BHf$_6$Sn$_2$ in P$\bar{6}$2m, hexagonal (element: Sn) was studied in PBEsol, harmonic, at constant volume, where its PBEsol harmonic phonon heat capacity C$_V$ at 298 K equals 210.6 J/(mol K).
KMgH3 in Pm-3m was studied in PET-OMAD-S (machine-learned potential), where its lowest optical phonon frequency at Γ (imaginary shown as negative) equals 181.5 1/cm, its coefficient of linear expansion at room temperature averaged over the three principal axes equals 16.06 ppm/°C, its Grüneisen γ(300 K) equals 0.892, its constant-pressure heat capacity at room temperature equals 74.20 J/(mol K) and its entropy S at T = 298.15 K equals 74.30 J/(mol K).
Within GGA-PBEsol, AgMo$_3$ in Pm$\bar{3}$m, cubic is found to have a lowest optical phonon frequency at Γ (imaginary shown as negative) of 156.3 1/cm, a coefficient of linear expansion at room temperature averaged over the three principal axes of 7.631 ppm/°C, a Grüneisen γ(300 K) of 2.163, a constant-pressure heat capacity at room temperature of 97.36 J/(mol K) and an entropy S at T = 298.15 K of 129.84 J/(mol K).
Ta2NiH2 in I-4 (element: H) was studied in a learned potential, harmonic, at constant volume, on a structure that the potential relaxed and DFT didn't, where its harmonic heat capacity at 298 K by a learned potential equals 76.5 J/(mol K).
BaSr3F8 in Pm-3m was studied in GGA-PBEsol, where its average high-frequency dielectric constant equals 2.321, its coefficient of linear expansion at room temperature averaged over the three principal axes equals 18.21 ppm/°C, its Grüneisen γ(300 K) equals 1.703, its constant-pressure heat capacity at room temperature equals 281.6 J/(mol K), its entropy S at T = 298.15 K equals 343.3 J/(mol K) and its long-wavelength index of refraction (isotropic average) equals 1.523.
C$_2$HfTa in P4/mmm, tetragonal was studied in GGA-PBEsol, where its lowest optical phonon frequency at Γ (imaginary shown as negative) equals 163.0 1/cm, its coefficient of linear expansion at room temperature averaged over the three principal axes equals 5.382 ppm/°C, its basal-plane linear expansion coefficient α$_⊥$ at room temperature equals 5.561 ppm/°C, its linear thermal expansivity along c at room temperature equals 5.026 ppm/°C, its Grüneisen γ(300 K) equals 1.808 and its constant-pressure heat capacity at room temperature equals 75.12 J/(mol K). When C2HfTa (alloy, Fm-3m) is measured, the linear thermal expansion coefficient is 7.41 10⁻⁶/K (95.7% dense, 298 to 2273 K).
rocksalt NSc was studied in PET-OMAD-S (machine-learned potential), where its coefficient of linear expansion at room temperature averaged over the three principal axes equals 7.922 ppm/°C, its Grüneisen γ(300 K) equals 1.645, its constant-pressure heat capacity at room temperature equals 37.82 J/(mol K) and its entropy S at T = 298.15 K equals 29.58 J/(mol K). Measurements on it find a linear thermal expansion coefficient of 8.4 10⁻⁶/K (face-centred cubic, 293 to 1343 K), a heat capacity of 37.1 J/(mol K) (298.15 K) and a standard entropy of 29.7 J/(mol K) (cubic, 298 K).
NbTa$_3$ in Fm$\bar{3}$m, cubic was studied in GGA-PBEsol, where its coefficient of linear expansion at room temperature averaged over the three principal axes equals 6.753 ppm/°C, its Grüneisen γ(300 K) equals 1.747, its constant-pressure heat capacity at room temperature equals 101.28 J/(mol K) and its entropy S at T = 298.15 K equals 159.04 J/(mol K).
Within PET-OMAD-S (machine-learned potential), ThCr2Si2-type Co$_2$ScSi$_2$ is found to have a coefficient of linear expansion at room temperature averaged over the three principal axes of 8.090 ppm/°C, a Grüneisen γ(300 K) of 1.483, a constant-pressure heat capacity at room temperature of 106.85 J/(mol K) and an entropy S at T = 298.15 K of 107.40 J/(mol K).
Within GGA-PBEsol, AsPdSe in P2$_1$3, cubic is found to have a lowest optical phonon frequency at Γ (imaginary shown as negative) of 82.05 1/cm, a coefficient of linear expansion at room temperature averaged over the three principal axes of 8.237 ppm/°C, a Grüneisen γ(300 K) of 1.338, a constant-pressure heat capacity at room temperature of 72.54 J/(mol K) and an entropy S at T = 298.15 K of 102.90 J/(mol K).
Within a learned potential, harmonic, at constant volume, on a structure that the potential relaxed and DFT didn't, Cu$_3$KTe$_3$ in Pm$\bar{3}$n, cubic (element: K) is found to have a harmonic heat capacity at 298 K by a learned potential of 169.4 J/(mol K).
Within r2SCAN, harmonic, BaBiCs in Pnma, orthorhombic (element: Ba) is found to have a r2SCAN first phonon gap ω$_{top}$/ω$_{bottom}$ (no gap = 1) of 1, a vibrational zero-point energy at the r²SCAN level of 10.7 meV atom⁻¹, a r2SCAN vibrational entropy at 298 K of 178.2 J/(mol K), an average vibrational frequency of Ba (r2SCAN) of 73 1/cm, a r²SCAN average force constant of barium of 48 N/m and a 1D u$_{rms}$(Ba) at 0 K (r2SCAN) of 0.0455 angstrom.
Within GGA-PBEsol, zincblende SZn is found to have a coefficient of linear expansion at room temperature averaged over the three principal axes of 6.681 ppm/°C, a Grüneisen γ(300 K) of 0.815, a constant-pressure heat capacity at room temperature of 45.18 J/(mol K) and an entropy S at T = 298.15 K of 58.62 J/(mol K). When it is measured, the linear thermal expansion coefficient is 6.8 10⁻⁶/K (cubic, 300 K), the Grüneisen parameter is -0.14 (zincblende, low-temperature limit, from thermal expansion), the heat capacity is 46 J/(mol K) (298.15 K, evaluated table of thermochemical data) and the standard entropy is 57.7 J/(mol K) (298 K, more stable of two crystalline forms).
Within GGA-PBEsol, Cu2ICl in P-4m2 is found to have a coefficient of linear expansion at room temperature averaged over the three principal axes of 13.04 ppm/°C, a Grüneisen γ(300 K) of 1.152, a constant-pressure heat capacity at room temperature of 97.48 J/(mol K) and an entropy S at T = 298.15 K of 171.80 J/(mol K).
BiIO$_2$Sr in Cmcm, orthorhombic (temperature: 300) was studied in self-consistent phonons (a learned potential corrected by r2SCAN, on DFT's structure as the potential relaxed it when warm), where its SCPH vibrational entropy S$_{vib}$ at room temperature (r2SCAN-corrected potential) equals 169.0 J/(mol K) and its temperature above which the structure is dynamically stable by SCPH with a machine-learning potential corrected to r2SCAN equals 0.0 K.
Within a learned potential, quasi-harmonic to first order, at constant pressure, on a structure that the potential relaxed and DFT didn't, VO in Pmmn is found to have a heat capacity at constant pressure at 300 K by a learned potential of 40.2 J/(mol K). Experiment gives VO (Fm-3m) a heat capacity of 45.4 J/(mol K) (298 K).
AlNi in R$\bar{3}$m, rhombohedral was studied in PET-OMAD-S (machine-learned potential), where its coefficient of linear expansion at room temperature averaged over the three principal axes equals 14.24 ppm/°C, its Grüneisen γ(300 K) equals 2.100, its constant-pressure heat capacity at room temperature equals 45.94 J/(mol K) and its entropy S at T = 298.15 K equals 53.68 J/(mol K). In the lab, AlNi (B2 (CsCl type), Pm-3m) shows a linear thermal expansion coefficient of 15.1 10⁻⁶/K. In the lab, AlNi (Pm-3m) shows a heat capacity of 45.9 J/(mol K) (300 K). In the lab, AlNi (cubic, Pm-3m) shows a standard entropy of 54.1 J/(mol K) (298 K).
Nb was studied in GGA-PBEsol, where its coefficient of linear expansion at room temperature averaged over the three principal axes equals 7.372 ppm/°C, its Grüneisen γ(300 K) equals 1.717, its constant-pressure heat capacity at room temperature equals 25.09 J/(mol K) and its entropy S at T = 298.15 K equals 35.59 J/(mol K). As measured, it has a linear thermal expansion coefficient of 7.3 10⁻⁶/K (bcc, 298 K), a Grüneisen parameter of 1.58, a heat capacity of 25.3 J/(mol K) (annealed) and a standard entropy of 36.4 J/(mol K) (298.15 K, evaluated compilation).
KMnO2 in C2/m was studied in harmonic phonons (r2SCAN+U+rVV10, with PBEsol+U's Born charges), where its r2SCAN+U top-to-bottom frequency ratio of the first phonon gap (1 if gapless) equals 1, its zero-point vibrational energy (ZPVE) calculated with r2SCAN+U equals 58.1 meV atom⁻¹, its lattice vibrational entropy at 298 K from r²SCAN+U harmonic phonons equals 86.8 J/(mol K) and its phonon heat capacity at 298 K in the harmonic approximation (r2SCAN+U) equals 80.8 J/(mol K).
Within PET-OMAD-S (machine-learned potential), Ge (at 3 gigapascals) is found to have a coefficient of linear expansion at room temperature averaged over the three principal axes of 4.418 ppm/°C, a Grüneisen γ(300 K) of 0.587, a constant-pressure heat capacity at room temperature of 23.05 J/(mol K) and an entropy S at T = 298.15 K of 32.26 J/(mol K). When Ge (Fd-3m) at ambient pressure is measured, the linear thermal expansion coefficient is 6.1 10⁻⁶/K (273 to 373 K), the Grüneisen parameter is 0.72 (298 K) and the heat capacity is 23.25 J/(mol K) (300 K). When Ge (cubic, Fd-3m) at ambient pressure is measured, the standard entropy is 31.09 J/(mol K) (298.15 K).
Within PBEsol, harmonic, at constant volume, xenotime ErPO<sub>4</sub> is found to have a PBEsol harmonic phonon heat capacity C$_V$ at 298 K of 100.2 J/(mol K).
Within PBEsol+DMFT at 600 K with a fixed double counting, paramagnetic, CaCu5-type LaNi$_5$ (double counting: fixed, kelvin: 600) is found to have a DMFT bandgap E$_g$ in the PM phase of 0.0 eV, a DFT+DMFT mass enhancement factor of 1.7, a Sommerfeld coefficient γ per formula unit from DMFT of 38.5 mJ/(mol K²), a max. long-lived local moment m$_z$ (DMFT, PM phase) of 0.2 μ_B and a largest DMFT instantaneous local moment m$_{inst}$ along the spin quantisation axis of 1.03 μ_B. In the lab, LaNi5 (P6/mmm) shows a band gap of 0 eV (a metal, no gap) and a Sommerfeld coefficient of 36.48 mJ/(mol K²) (from data at 1-5 K, heat capacity).
Within r2SCAN+rVV10, harmonic, LiP$_2$RbSi in P4$_2$22, tetragonal is found to have a r2SCAN first phonon gap ω$_{top}$/ω$_{bottom}$ (no gap = 1) of 1, a vibrational zero-point energy at the r²SCAN level of 47.3 meV atom⁻¹ and a r2SCAN vibrational entropy at 298 K of 138.5 J/(mol K).
Within PBEsol, quasi-harmonic to first order, at constant pressure, with the electrons' part, if any, rocksalt PSc in Fm$\bar{3}$m, cubic is found to have a C$_p$ at room temperature (PBEsol) of 44.8 J/(mol K).
F$_2$HNa in R$\bar{3}$m, rhombohedral was studied in PET-OMAD-S (machine-learned potential), where its entropy S at T = 298.15 K equals 89.28 J/(mol K). Experiment gives it a standard entropy of 90.9 J/(mol K) (298 K).
K2HgSiSe4 in I-42m was studied in PET-OMAD, quasi-harmonic to first order, at constant pressure (on a structure that the potential relaxed and DFT didn't), where its heat capacity at constant pressure at 300 K by a learned potential equals 196.0 J/(mol K).
Within PBEsol, harmonic, at constant volume, BaHSn in Cmcm, orthorhombic is found to have a PBEsol harmonic phonon heat capacity C$_V$ at 298 K of 59.1 J/(mol K).
La2(SO4)3 in C222 was studied in PET-MAD, quasi-harmonic to first order, at constant pressure (on a structure that the potential relaxed and DFT didn't), where its heat capacity at constant pressure at 300 K by a learned potential equals 284 J/(mol K). As measured, La2(SO4)3 (C2/c) has a heat capacity of 66.9 cal/(mol K) (single crystal, 273 to 373 K, constant value given for the temperature range).
BaNiGeN in P4/nmm (element: N) was studied in a learned potential, harmonic, on a structure that the potential relaxed and DFT didn't, where its upper edge divided by lower edge of the lowest-frequency gap in the phonon spectrum computed with a machine-learning force field (1 without a gap) equals 1.84, its MLIP zero-point energy E$_{ZPE}$ equals 38.4 meV atom⁻¹, its MLIP vibrational entropy S$_{vib}$ at 298 K equals 127.2 J/(mol K), its MLIP-predicted mean nitrogen phonon frequency equals 374 1/cm and its rms displacement of N along one axis at 298 K from a machine-learned potential equals 0.101 angstrom.
cubic Laves phase LaRh$_2$ was studied in r2SCAN with the coupling to phonons, where its r2SCAN Sommerfeld coefficient equals 3.93 mJ/(mol K²). Measurements on it find a Sommerfeld coefficient of 6.39 mJ/(mol K²).
Within GGA-PBEsol, Li3In2 in R-3m is found to have an entropy S at T = 298.15 K of 160.05 J/(mol K).
Within PET-OMAD-S (machine-learned potential), B$_2$MgO$_6$Sn in R$\bar{3}$, rhombohedral is found to have a lowest optical phonon frequency at Γ (imaginary shown as negative) of 211.4 1/cm, a coefficient of linear expansion at room temperature averaged over the three principal axes of 6.793 ppm/°C, a Grüneisen γ(300 K) of 1.060, a constant-pressure heat capacity at room temperature of 157.3 J/(mol K) and an entropy S at T = 298.15 K of 133.2 J/(mol K). In experiments on it, the linear thermal expansion coefficient is 4.6 10⁻⁶/K (along a).